Computed values

According to DFT-HSE06, Cd₄Te₂SeS in #82 has a computed energy band gap of 1.50 eV.

At the DFT-r2SCAN level, EuAl₂Ge₂ in #164 shows a reflectance at 450 nm of 48 %, a reflectance at 550 nm of 41 %, a reflectance at 633 nm of 41 % and a reflectance at 650 nm of 41 %.

At the AFQMC level, Ca2H3Br in P-3m1 shows an energy of cohesion of 3.069 eV/atom.

According to DFT-r2SCAN, Sc₃PtZn₃Si₂ in #189 has an elastic constant C11 of 176 GPa, an elastic constant C12 of 48.5 GPa, an elastic constant C13 of 104 GPa, an elastic constant C33 of 162 GPa and an elastic constant C44 of 83.7 GPa.

At the DFT-r2SCAN level, Ti₂CoIr₂CuAl₂ in #115 shows an aluminum electric field gradient (V_zz) of -0.25 ×10²¹ V/m², an electric field gradient asymmetry η at the aluminum nucleus of 0.85, a modulus of the aluminum nuclear quadrupole coupling e²Qq/h of 0.869 MHz and a max. NQR freq. (Al) of 0.235 MHz.

At the DFT-HSE06 level, Zn₂HfO₄ in #12 (under biaxial strain of +1% in the (010) plane) shows a lowest optical-branch frequency at the BZ center (negative for an imaginary mode) of 87.71 1/cm.

According to DFT-r2SCAN, Na2Gd2MgSi4O12F2 in P21/c has a net magnetization of 0.00 μB per atom.

According to r2SCAN+rVV10, CsKCuAs in #11 has a convex hull distance ΔE_hull of 0.0 meV atom⁻¹, an energy of cohesion of 2.67 eV/atom and a mass per unit volume of 4.29 g/cm3.

At the rVV10 level, orthorhombic copper metagermanate (remark: not the ground state) shows a net magnetization of 0.20 μB per atom.

In experiments on NbSe2Br2 (P-1), the volume is 26.08 Å³/atom (diffraction). According to r2SCAN+rVV10, NbSe₂Br₂ in #2 has a volume per atom of 26.1 Å³/atom.

At the G₀W₀@PBEsol level, Fe₄NiRh in #156 shows a G0W0/PBEsol hot-electron lifetime at 2 eV of 2.5 fs, an electron λ_inel (2 eV, G₀W₀ on PBEsol) of 0.9 nm, an electron λ_inel (5 eV, G₀W₀ on PBEsol) of 1.1 nm, a τ_h at 2 eV (G₀W₀, PBEsol starting point) of 3.2 fs, a hole λ_inel (2 eV, G₀W₀ on PBEsol) of 0.4 nm and a ratio of majority-spin to minority-spin electron inelastic mean free paths at 2 eV (G0W0 on PBEsol) of 31.5.

At the r2SCAN+rVV10 level, Cs₂AmBr₆ in #164 shows a site-projected magnetic moment of Am of 5.36 Bohr magnetons.

At the DFT-r2SCAN level, Y₂CrN₃ in #71 shows an E_f of -1.46 eV/atom.

At the r2SCAN+rVV10 and PBEsol level, KGdTe₂ in #166 shows an ε_∞ of 7.17, an ionic contribution to the dielectric constant of 5.81, a n of 2.68, an optical anisotropy Δn of 0.557, an optical reflectivity at photon energies below E_g of 0.208 and an α_el of 22.8 Å³ per formula unit.

According to r2SCAN with HSE06 band edges, Ta₃Ga on top of ZrO₂ (remark: a learned potential made the glass; doubtful) has a hole Schottky barrier of 3.925 eV.

According to DFT-r2SCAN, Ba₃ScRhBi₄ in #12 has an E_f of -0.87 eV/atom.

At the DFT (LDA) level, CaIr₂In₂ in #139 (relaxed from I4/mmm) shows a DOS within ~0.2 eV of E_F of 0.437 states/eV per atom.

According to r2SCAN with HSE06 band edges, the Vac_Co defect in CaFe2O4-type CaCo₂O₄ (4c position, (x, y, z) = (0.06, 0.25, 0.39), growth chemical potentials minimizing the defect's E_form) has a defect formation energy ΔH_D,q (q = -3, E_F = E_V) of 9.60 eV.

According to DFT-r2SCAN, In₂AlN₃ in #36 has an average Bader volume per In atom of 14.8 Å³, an average Bader volume per Al atom of 3.9 Å³ and an average Bader volume per N atom of 16.0 Å³.

At the r2SCAN with HSE06 band edges level, the Hᵢ defect in Mg₂Mo₃O₈ in #186 (in the growth environment that most promotes this defect) (remark: further charges may be stable) shows a defect formation energy ΔH_D,q (q = +1, E_F = E_V) of -0.89 eV.

According to r2SCAN+rVV10 shifted to the HSE06 gap, ZrTe₂Br₅ in #12 has a RI (long-wavelength limit) of 2.55, an ε_∞ of 6.51, a real part of the complex refractive index at 589 nm of 1.98, a long-wavelength refractive-index anisotropy of 0.577, a refractive-index anisotropy at 589 nm of 0.759 and a direct optical absorption onset E_onset at 1 μm⁻¹ of 1.54 eV.

According to DFT-PBEsol, AgCd₅ in #123 has a mass per unit volume of 9.294 g/cm3, a mean nearest-neighbour (NN) spacing of 2.992 angstrom, a lattice constant a of 3.056 angstrom, a lattice parameter c of 12.82 angstrom and an average Cd-site bond length (12 nearest neighbors) of 3.060 angstrom.

At the DFT-r2SCAN level, Cu2IrGa in F-43m (remark: elastically unstable) shows a mass per unit volume of 12.5 g/cm3.

At the DFT-r2SCAN level, Cd₂STe in #122 shows an effective mass of electrons of 0.11 m0.

At the r2SCAN+U level, cesium tetrafluoromanganate(II) (Cs₂MnF₄) in #139 shows a volume per atom of 19.8 Å³/atom.

According to Boltzmann equation in r2SCAN, BaZn₂(AsO₄)₂ in #14 has a ratio of coherence conductivity κ_c to total lattice thermal conductivity κ_L at 300 K (BTE with the r2SCAN functional) of 29.85 %, an anisotropy factor κ_lat(max)/κ_lat(min) at T = 300 K from the BTE with the r2SCAN meta-GGA of 1.27 and an average relative linewidth ⟨Γ/ω⟩ at 300 K from the r2SCAN phonon Boltzmann equation of 4.33 %.

At the r2SCAN+rVV10 level, the (201̄) surface plane of Ba₂Bi₂O₂Se₃ in #12 (Se-terminated, with Bi beneath, from the bulk band edges) shows a VBM depth below vacuum of 5.01 eV.

According to DFT-r2SCAN, Mo2CuGa5 in Cmmm has a Re(ε) at 633 nm of 25 and an imaginary part of the dielectric constant at a wavelength of 633 nm of 19.

According to DFT-r2SCAN, Sr₃Al₂Ge₄ in #12 has a Re(ε) at 633 nm of 3.4 and an imaginary part of the dielectric constant at a wavelength of 633 nm of 11.

At the r2SCAN+rVV10 level, TaWS₄ in #35 shows a Ta 5d orbital occupancy per atom of 3.9, a W 5d orbital occupancy per atom of 4.9, a W 5d-band center vs. E_F (occupied states) of -3.21 eV, a S 3p orbital occupancy per atom of 4.4 and a S 3p-band center vs. E_F (occupied states) of -3.36 eV.

At the DFT-r2SCAN level, NiPd₃O₈ in #12 shows a r2SCAN-BTE phonon thermal conductivity at 300 K, maximised over all directions of 67.85 W m⁻¹ K⁻¹ and a r2SCAN gain in phonon thermal conductivity at 300 K with all elements monoisotopic of 7.2 %.

According to DFT-r2SCAN, MgPd₂CuH in #123 has a volume per atom of 11.9 Å³/atom.